First-principles data

BiSnF₇ (P2₁/c, monoclinic)
functional: r2SCAN
C46: -19.6 GPa

ScInO₃ (Pna2₁, orthorhombic)
functional: r2SCAN
formation energy from the elements: -2.79 eV per atom

Rh₁₂GaB₆ (Im3̄, cubic)
functional: r2SCAN
highest zero-field quadrupole resonance frequency of the B nuclei: 0.228 MHz

P6/mmm ThIr5(10-10) on Pnnm CrB4(100)
functional: r2SCAN+rVV10
separation work: 5.44 J m⁻²
shortest film–substrate distance: 2.10 Å
contact potential difference (CPD): 1.86 eV

TiSi3VC5 (P3m1)
functional: PBEsol+SOC
electronic DOS in a window of about ±0.2 eV centered on the Fermi energy: 0.344 states/eV per atom

CuAu-ordered GaAs₀.₅P₀.₅
functional: r2SCAN+D3(BJ)
calculated bandgap energy: 1.59 eV
lab value: GaAs0.5P0.5 (alloy, F-43m): band gap 2.0 eV (300 K)

Y2MnSbO7 (C2/m)
functional: r2SCAN
largest atomic magnetic moment: 3.34 μ_B
μ_0M_s: 0.00 T
min(E_non-FM) − EFM: -1.7 meV per magnetic atom

F4̄3m InP(100) on I4/mmm Sr₃Ti₂O₇(001)
functional: r2SCAN+rVV10
separation work: 0.74 J m⁻²
shortest film–substrate distance: 2.16 Å
interface dipole potential step ΔV: 2.48 eV